With HSE, we obtain for a v_Ga center in GaAl₄P₅ in Imm2 a trap level Et − Ev (2-/3-) of 1.76 eV and a trap depth Ec − Et (2-/3-) of 0.51 eV.
Calculations on RaPb4Se5 in Immm with r2SCAN+rVV10 shifted to the HSE06 gap yield a calculated absorption onset relative to the band gap of 0.12 eV, an optical absorption edge at 10 μm⁻¹ (direct transitions only) of 2.18 eV, a coefficient of direct absorption for 589 nm light of 9.1 per μm and an ideal solar cell efficiency η (thickness L = 0.5 μm, direct absorption) of 27.8 %.
Calculations on Li3IO4 in Pmn21 with HSE yield a calculated lowest direct bandgap of 4.87 eV, a calculated Eg (with SOC) of 4.58 eV and a calculated SOC-corrected minimum direct gap of 4.72 eV.
With HSE, we obtain for Na₃Cu₂O₄ in P2₁/c a calculated lowest direct bandgap of 1.90 eV.
Calculations on Ca₂Pt in Fm-3m with r²SCAN yield an absorptive part ε2 of the interband dielectric function averaged from 800 to 2500 nm of 27.
With r2SCAN+U, we obtain for CaCu₂Sc₂O₆ in I4/mmm a density ρ of 4.78 g cm⁻³ and an E_compound − E_competing phases of 312 meV atom⁻¹.
With r²SCAN, we obtain for InNbO₄ in Cmcm a G of 36.4 GPa, a Young's modulus E of 94.0 GPa, a Poisson ratio of 0.29, a density ρ of 5.09 g cm⁻³, an inverse volume compressibility of 69.3 GPa and a Ranganathan–Ostoja-Starzewski anisotropy index of 0.77. Measurements on InNbO4 (P2/c) find a bulk modulus of 179 GPa (powder, synchrotron X-ray diffraction under pressure).
With r2SCAN+rVV10 with HSE06 band edges, we obtain for Ba vacancy in Ba2MgAs2 in Cmc21 (site 4a at 0 0.04 0, in the growth that favours it most) a midgap formation energy of 2.21 eV.
With r²SCAN, we obtain for Ni₃Pt in P4/mmm a mean net atomic charge of Ni from Bader analysis of 0.13 e and a mean net atomic charge of Pt from Bader analysis of -0.40 e.
Calculations on a Seᵢ center in Ga₂TeSe₂ in I4₁md with r2SCAN+rVV10 with HSE06 band edges (remark: further charges may be stable) yield a photoluminescence linewidth at 300 K for recombination of a valence-band hole with the defect in charge state -2 of 0.33 eV.
Calculations on Y3Cu3Sb4 in I-43d with r2SCAN with spin–orbit coupling (remark: The undoped crystal's own electrons and holes change the coefficient by 10 μV/K or more up to 10¹⁹ per cm³ at 600 K and up to 10²⁰ at 900 K, and the second set's often at heavier doping and lower temperature too. Those values, of which some even have their sign reversed, hang on the gap, and on giving electrons and holes the same relaxation time. r2SCAN usually makes a gap too narrow. HSE06 gives these bands a gap of 0.51 eV) yield an intrinsic Seebeck coefficient at 300 K with DOS scattering of -573 μV/K, an intrinsic Seebeck coefficient at 600 K with DOS scattering of -302 μV/K and an intrinsic Seebeck coefficient at 900 K with DOS scattering of -205 μV/K.
With r2SCAN+rVV10, we obtain for a-(ZnO)₀.₄₅₄(GeO₂)₀.₃₀₉(WO₃)₀.₂₀₆(In₂O₃)₀.₀₃₁ (remark: a learned potential made the glass; this method failed its lab check; its conductivities tend to be low) a κAF(300 K) of 0.579 W m⁻¹ K⁻¹ and a thermal diffusivity α at 300 K of 0.254 mm²/s.
Calculations on FeCo₄In₅ in P4/mmm (+1.6% uniaxial strain along [110]) with SevenNet-l3i5 (machine-learned potential) yield an elastic strain energy of 0.941 meV atom⁻¹ and a uniaxial stress (+ tensile, − compressive) of 1.286 GPa.
Calculations on NiNb₃Se₆ in P6₃22 with r²SCAN yield a plasma energy of 1.95 eV, a Fermi-surface rms average of vF of 2.97 ×10⁵ m/s, an interconnect figure of merit ρλ of 39.1 ×10⁻¹⁶ Ω m², a minimum plasma energy ħω_p of 0.76 eV, a maximum plasma energy ħω_p of 2.32 eV and an electrical resistivity times electron mean free path (ρ·λ) for transport along the best axis of 27.4 ×10⁻¹⁶ Ω m².
Calculations on orthorhombic PtGe with rev-vdW-DF2 yield a net magnetization of 0.00 μB per atom.
Calculations on GeTe₃ in P4/mmm with r2SCAN+rVV10, from the Fermi surface yield a direction-averaged plasma frequency of 8.02 eV.
Calculations on Ta₂Pt₂S₆TeSe in Cm with vdW-DF yield an average DOS within approximately ±0.4 eV of the Fermi level of 0.363 states/eV per atom.
With r²SCAN, we obtain for Mg₂TiGeN₄ in Pmn2₁ a shortest Ge–N bond length of 1.87 Å, a shortest Ti–N bond length of 1.90 Å and a shortest Mg–N bond length of 2.05 Å.
With r2SCAN+rVV10 shifted to the HSE06 gap, we obtain for C15H12BrNO in P21 an index of refraction at 589 nm for light polarized 31° from the c-axis of 1.88, a refractive index for 589 nm light polarised parallel to the b-axis of 2.14 and a n(589 nm) at 24° from the a axis of 2.69.
Calculations on SiAsS₃ in C2/m with r2SCAN+rVV10 yield an electron effective mass for density of states calculations of 1.5 m0, an effective conduction band density of states (300 K) of 4.7e+19 per cm³, an energy of the next conduction band above the lowest one of 0.03 eV, an effective mass of holes of 1.3 m0, a density-of-states mass md* for holes of 2.7 m0 and an effective DOS Nv (T = 300 K) of 1.1e+20 per cm³.
Calculations on Sc₄FeCoSi₂Ge₂ in Cm with r²SCAN yield a polycrystalline transverse sound velocity of 4.010 km s⁻¹ and a Debye characteristic temperature from elastic data of 520.4 K.
Calculations on Sc₆Rh₂O in P2₁/c with r²SCAN yield a net magnetization of 0.10 μB per atom.
Calculations on CuC₆H₈O₄·2H₂O in P-1 with r2SCAN+rVV10 yield a vibrational free energy at 50 K of 212 meV atom⁻¹, a vibrational free energy at 100 K of 211 meV atom⁻¹, a vibrational free energy at 200 K of 205 meV atom⁻¹, a vibrational free energy at 298 K of 197 meV atom⁻¹, a vibrational free energy at 600 K of 151 meV atom⁻¹ and a vibrational free energy at 1000 K of 54 meV atom⁻¹.
Calculations on In₄AsBi₃ in R3m with HSE yield a calculated band gap of 0.00 eV.
With HSE, we obtain for a v_Ga center in α-AgGaO₂ a trap level Et − Ev (2-/3-) of 0.94 eV and a trap depth Ec − Et (2-/3-) of 1.08 eV.
With r²SCAN, we obtain for Cd2TeO5 in C2/c an O 2p electron count per atom (filled states) of 5.1 and a DOS-weighted average of E − E_VBM over occupied O 2p states of -2.57 eV.
With r²SCAN, we obtain for Ba₃SrIn in Pmma a volume of 53.2 A^3/atom.
Calculations on NaAg(CN)₂ in C2/c with r²SCAN yield an optical permittivity ε_opt of 2.97, a lattice contribution to the static dielectric constant of 1.77, an optical index n of 1.72, an optical birefringence of 0.092, a reflectance R (hν < Eg) of 0.071 and an electronic dipole polarizability of 9.74 Å³ per formula unit.
With r2SCAN with spin–orbit coupling, we obtain for LuYS3 in Cmcm an energy separation of the spin-split valence bands of 0.00 meV, a coefficient α of the SOC-induced valence-band spin splitting of 0.00 eV Å, a conduction band spin-splitting energy of 0.00 meV and a linear spin-splitting coefficient of the conduction band of 0.00 eV Å.
With r2SCAN+rVV10, we obtain for Tm₃Sb in P4₂/n (remark: 4f levels left out) an electronic density of states N(EF) with SO coupling of 0.82 per eV per atom.
With r²SCAN, we obtain for CaCuIn₂(100) surface in Cmcm (CaCuIn₂-terminated, with CaCuIn₂ beneath) a γ_surf of 0.98 J m-2.
With r2SCAN+U, we obtain for Cu₂MgMn₄(PO₄)₆ in P1 an energy above the convex hull of 61 meV atom⁻¹ and a density ρ of 3.55 g cm⁻³.